alpha-CeIr2Si2 | DFT (r2SCAN) | rigidity modulus 116 GPa | Young modulus 280 GPa | negative ratio of transverse to axial strain 0.20 | theoretical density 11.3 g/cm³ | bulk modulus B 156 GPa | universal anisotropy 0.22
Y3Mg2TiS8 (space group R-3m) | DFT (r2SCAN) | square root of the per-axis mean-square displacement (MSD) of Y at 298 K 0.097 angstrom | square root of the per-axis mean-square displacement (MSD) of Mg at 298 K 0.103 angstrom | square root of the per-axis mean-square displacement (MSD) of Ti at 298 K 0.095 angstrom | square root of the per-axis mean-square displacement (MSD) of S at 298 K 0.097 angstrom
Sr2LaAu (space group Amm2) | DFT (r2SCAN) | cohesive energy E_c 3.11 eV per atom | theoretical density 5.01 g/cm³ | formation energy per atom including spin-orbit coupling -0.382 eV per atom
TaVFe4 (space group F-43m) | DFT (r2SCAN) | average Bader volume per Ta atom 15.3 Å^3 | average Bader volume per V atom 11.1 Å^3 | average Bader volume per Fe atom 12.7 Å^3
Zr3AuIn2 (space group P4/mmm) | DFT (r2SCAN) | mean net atomic charge of Zr from Bader analysis 1.06 e | mean net atomic charge of Au from Bader analysis -1.43 e | mean net atomic charge of In from Bader analysis -0.88 e
V2Rh3Zn (space group P4/mmm) | DFT (r2SCAN) | average vanadium spin moment with its induced spin polarisation included 0.99 Bohr magnetons
DyNi2B2 (space group C2/c) | DFT (r2SCAN) | ρ × λ (worst axis) 24.6 ×10⁻¹⁶ Ω m²
NaAcOCl2 (space group P4/nmm) | DFT (r2SCAN) | electron effective mass 0.72 mₑ
RhTeS2 (space group C2/m), +2.4% (001) biaxial strain, out-of-plane dimension fixed | hybrid DFT (HSE06) | lowest optical-branch frequency at the BZ center (negative for an imaginary mode) -41.82 cm-1
β-gallium oxide (space group C2/m), F_O–O_i pair | DFT (r2SCAN) (remark: F_O–O_i(-1) has rearranged away from the named sites) | complex binding energy for F_O^{+} + O_i^{2-} → (F_O-O_i)^{-} (energy released on pairing) 2.85 eV
strontium aluminum fluoride (SrAlF5) (space group P21/c), point defect S_F, Wyckoff position 4e at (0.22, 0.61, 0.85) | r2SCAN with HSE06 band edges (remark: further charges may be stable) | ZPL energy for hole capture by the -1 charge state 5.40 eV | reorganisation energy λ for hole capture by a centre of charge -1 1.53 eV | avg. phonon energy (h⁺ capture at q = -1) 50 meV | Huang–Rhys factor S (lower bound, hole capture, q = -1) 30.3 | classical NMP hole-capture barrier (initial charge state -1) 2.46 eV | luminescence peak if a centre of charge -1 captures a hole radiatively 3.87 eV
Pt (111) coating on N-ended tungsten carbide-structured TaN (10−12) | r2SCAN+rVV10 | interfacial distance 1.88 angstrom
Ni2In-type calcium hydride (space group P63/mmc), unrelaxed symmetry: Cmcm | TPSS | cell volume per atom 10.9 Å3/atom; vs observed: CaH2 (Pnma): volume = 11.98 Å³/atom (diffraction)
Sr2CuPtO6 (space group P21/c) | DFT (r2SCAN) | cell volume per atom 12.1 Å3/atom
Bi2Sb4S4Te5 (space group Cm), sheet, 1 layer | r2SCAN+D3(BJ) | m_h* (harmonic average over directions) 0.302 mₑ
C4H9N3O6 (space group P1) | r2SCAN+rVV10 | H–N nearest-neighbor distance 1.01 angstrom | H–O nearest-neighbor distance 1.03 angstrom | C–H nearest-neighbor distance 1.09 angstrom | C–O nearest-neighbor distance 1.22 angstrom | O–N nearest-neighbor distance 1.24 angstrom
TaNbCSn (space group P-3m1) | DFT (r2SCAN) | calculated band gap 0.00 eV
PtZnAu2 (space group I4/mmm) | DFT (PBEsol) | E_form -0.22 eV per atom
GdYH2O2 (space group P4/nmm), (201) surface plane | DFT (r2SCAN) | surface energy σ 0.78 J m⁻²
Sr2FeRhO6 (space group R-3), at a temperature of 300 K | r2SCAN+U | κ_L,a 2.5 W/m·K | lattice thermal conductivity κ_l in the b direction 2.5 W/m·K | c-axis phonon thermal conductivity k_ph 3.0 W/m·K
zirconium triselenide (ZrSe3) (space group P21/m), +1% strain applied along the [010] axis | HSE06+D3(BJ) | lowest optical-branch frequency at the BZ center (negative for an imaginary mode) 49.53 cm-1
SrAgTeF (space group P4/nmm) | r2SCAN+rVV10 | calculated band gap 1.88 eV
ZnWO3F2 (space group Cmcm) | r2SCAN shifted to the HSE06 gap | n(0) 1.91 | optical permittivity ε_opt 3.63 | refractive index n (λ = 589 nm) 1.95 | long-wavelength Δn 0.083 | birefringence Δn at 589 nm 0.097 | Abbe's number 32
Li2CrVO4 (space group P2/m) | r2SCAN+U shifted to the HSE06 gap | n(0) 2.07 | optical permittivity ε_opt 4.29 | refractive index n (λ = 589 nm) 2.15 | long-wavelength Δn 0.281 | birefringence Δn at 589 nm 0.394 | optical absorption edge at 1 μm⁻¹ (direct transitions only) 3.05 eV
B-tantalum pentoxide (space group C2/c), O 1s core level | hybrid DFT (HSE06) | binding energy below the valence band edge 526.59 eV
3C-silicon carbide (space group F-43m), point defect Sb_C, at the allowed chemical potentials that minimize its formation energy | r2SCAN with HSE06 band edges (remark: further charges may be stable) | E_f(q = +1, E_F = E_VBM) 4.91 eV | E_f(q = 0, E_F = E_VBM) 7.10 eV
Na3PrHo2Se6 (space group C2/m) | hybrid DFT (HSE06) (remark: 4f levels left out) | calculated band gap 2.59 eV
Sc2Hf2Co3 (space group R-3m) | DFT (r2SCAN) | K_0 105 GPa
Sb2Te2S (space group R-3m), point defect Ni_Sb, at the allowed chemical potentials that minimize its formation energy | r2SCAN+rVV10 with HSE06 band edges (remark: further charges may be stable) | formation energy for E_F in the middle of the band gap 0.67 eV
AuRu(SO4)2 (space group P-1) | r2SCAN shifted to the HSE06 gap | refractive index for 589 nm light polarised at an angle of 38° to the b-axis 1.83 | principal refractive index at 589 nm (axis inclined 30° to c) 1.93 | refractive index at 589 nm in a direction 51° from the a axis 2.05
BaScAgTe3 (space group Cmcm) | DFT (PBEsol) | E_form -1.15 eV per atom
Y2Ir2Al (space group Immm) | DFT (r2SCAN) | interband imaginary permittivity ε″ at 3 eV 16 | interband imaginary permittivity ε″ at 5 eV 7.1